PBEsol+D3 run on In4P3As [Pmm2] finished: calculated band gap E_g = 0.19 eV
r²SCAN+D3(BJ) run on SrPtTeO6 [P312] finished: lowest zone-center optical phonon frequency (negative if imaginary) = 130.6 cm⁻¹, average ε_∞ = 4.067, directionally averaged long-wavelength refractive index = 2.017, optical anisotropy Δn (n_e − n_o) = -0.389
r2SCAN run on CrGe [P213], at 300 K finished: median MFP of heat-carrying phonons = 39 nm, median group velocity v_g of the heat carriers = 2.8 km/s, median relaxation time of heat-carrying phonons = 11 ps
HSE06 with r²SCAN's spin-orbit shift run on GaS on ZrSe2 finished: calculated band gap E_g of the bottom layer = 1.075 eV, calculated band gap E_g of the top layer = 3.297 eV
r2SCAN run on awaruite (Ni3Fe), +2.4% (001) biaxial strain, out-of-plane dimension fixed finished: DOS near E_F (about ±0.2 eV) = 0.603 states/eV per atom, Fermi-surface average of v_F = 3.787 10⁵ m/s, spin polarisation in the vicinity of the Fermi level = -53.85 %, maximum local spin moment = 3.267 μB, strain-induced change in total energy = 17.16 meV/atom, direction-averaged in-plane stress σ_ip (positive for tension) = 9.877 GPa [measured: unstrained Ni3Fe (Pm-3m): ordered moment 2.75 μB (for Fe, neutron diffraction)]
r²SCAN + SOC run on hexagonal zinc monoxide [P6_3mc], holes (remark: The undoped crystal's own electrons and holes change the coefficient by 10 μV/K or more up to 10¹⁸ per cm³ at 900 K, and the second set's often at heavier doping and lower temperature too. Those values hang on the gap, and on giving electrons and holes the same relaxation time. r2SCAN usually makes a gap too narrow. HSE06 gives these bands a gap of 2.45 eV) finished: peak relaxation-time-normalized power factor at 300 K = 14 ×10¹⁰ W/(m K² s), peak relaxation-time-normalized power factor at 600 K = 35 ×10¹⁰ W/(m K² s), peak relaxation-time-normalized power factor at 900 K = 55 ×10¹⁰ W/(m K² s)
r2SCAN run on cubic scandium(III) fluoride finished: Sc-site V_zz = 0.00 ×10²¹ V/m², F-site V_zz = 5.85 ×10²¹ V/m², η_Q(F) = 0.00
r2SCAN run on AcSnGe [Cmcm] finished: D_calc = 7.72 g/cm3, energy relative to competing phases = 16 meV/atom, cohesive energy = 4.22 eV per atom, density of states at the Fermi level = 0.56 per eV per atom
r2SCAN run on IrGe contact on InGaAs2(110) finished: γ_int = 0.815 J/m^2
r²SCAN+rVV10 run on I4/mmm Gd2BiO2(001) on I41/a SrZnF4(001) (remark: this method failed a lab check: work of separation) finished: work of interfacial separation = 2.45 J/m^2
HSE06 run on rock-salt burnt lime [Fm-3m], chlorine replacing oxygen (remark: further charges may be stable) finished: E(0/+1) - E_VBM = 5.27 eV, E_CBM - E(0/+1) = 0.04 eV
r²SCAN+rVV10 run on tetragonal H4 Sc1 Ti1 [P4/mmm] finished: Drude plasma frequency for E ∥ a = 1.32 eV, ω_p,b = 1.32 eV, plasma frequency for light polarized along c = 1.77 eV, free-carrier plasma frequency along the direction where it is highest = 1.77 eV
r2SCAN run on tetragonal In5 Pt1 [I4/mcm] finished: free-carrier plasma energy without interband screening = 4.35 eV, minimum unscreened plasma energy over polarizations = 3.28 eV, first (lowest) plasmon energy = 12.36 eV, negative of the ratio of the real to the imaginary part of the permittivity at 633 nm = 0.52, solar absorptance of an opaque sample = 28 %, luminous transmittance T_lum for a 10 nm thin film = 11 %
r2SCAN run on tetragonal Ba1 Cu1 Rh1 Sb2 [P4/nmm] finished: bandwidth of hyperbolic dispersion = 0.00 eV, average interband contribution to Im(ε) in the 800–2500 nm range = 21
r2SCAN run on cubic ordered LuSe0.75S0.25 [Pm-3m] finished: DOS near E_F (about ±0.4 eV) = 0.414 states/eV per atom, alloy formation enthalpy from the Fm-3m parent compounds LuS and LuSe = 20.32 meV/atom
r2SCAN run on hexagonal Au2 In3 [P6_3/mmc] finished: real part of the dielectric function at 633 nm = -22, Im(ε) at 633 nm = 31
HSE06 run on C19H14O2 [P-1] finished: calculated band gap E_g = 4.28 eV
HSE06 run on tetragonal ordered Sn0.125Ge0.25Si0.625 [P-42m], uniaxial strain ∥ [001]: +2%, transverse dimensions constant finished: calculated band gap E_g = 0.78 eV
r²SCAN+rVV10 run on a-Te0.5238Ge0.381Sb0.0952 (remark: a learned potential made the glass; this method failed its lab check; its conductivities tend to be low) finished: Allen–Feldman κ at 100 K = 0.158 W/m-K, Allen–Feldman κ at 150 K = 0.165 W/m-K, Allen–Feldman κ at 200 K = 0.167 W/m-K, Allen–Feldman κ at 250 K = 0.169 W/m-K, Allen–Feldman κ at 400 K = 0.170 W/m-K, Allen–Feldman κ at 500 K = 0.170 W/m-K
r2SCAN run on tetragonal Cu1 Mn1 [P4/mmm], (211) face finished: E_surf = 1.81 J/m^2
r²SCAN with HSE06 band edges run on monoclinic Ca2 Hf1 O6 Zr1 [P2_1/c], aluminum replacing hafnium (remark: further charges may be stable) finished: zero-phonon line (ZPL) for electron capture at q = 0 = 4.67 eV, lattice relaxation energy for electron capture by the 0 charge state = 1.33 eV, mean energy of the phonons coupled to electron capture by a center of charge 0 = 59 meV, S (Huang–Rhys, lower bound) for e⁻ capture at q = 0 = 22.6, classical energy barrier to non-radiative electron capture by the defect in charge state 0 = 2.08 eV, luminescence peak if a centre of charge 0 captures an electron radiatively = 3.34 eV
r²SCAN + SOC run on wurtzite-stannite Cu2HgGeS4 [Pmn21] (remark: The undoped crystal's own electrons and holes change the coefficient by 10 μV/K or more up to 10¹⁹ per cm³ at 600 K and up to 10²⁰ at 900 K, and the second set's often at heavier doping and lower temperature too. Those values, of which some even have their sign reversed, hang on the gap, and on giving electrons and holes the same relaxation time. r2SCAN usually makes a gap too narrow. HSE06 gives these bands a gap of 1.18 eV) finished: intrinsic σ/τ along the a axis at 300 K = 0.0018 ×10¹⁸ per Ω m s, intrinsic σ/τ along the a axis at 600 K = 0.15 ×10¹⁸ per Ω m s, intrinsic σ/τ along the a axis at 900 K = 0.80 ×10¹⁸ per Ω m s, intrinsic electrical conductivity in the b direction divided by the relaxation time at 300 K = 0.0016 ×10¹⁸ per Ω m s, intrinsic electrical conductivity in the b direction divided by the relaxation time at 600 K = 0.13 ×10¹⁸ per Ω m s, intrinsic electrical conductivity in the b direction divided by the relaxation time at 900 K = 0.67 ×10¹⁸ per Ω m s
HSE06 run on rock-salt cadmium(II) selenide, biaxially strained by -1% in the (001) plane finished: V/N = 22.7 Å³ per atom [measured: unstrained CdSe (P63mc): volume 28.05 Å³/atom (diffraction)]
r2SCAN run on hexagonal Cu1 Hf1 Sn1 [P6_3mc], uniaxial [1-100] strain of -1% finished: V/N = 18.3 Å³ per atom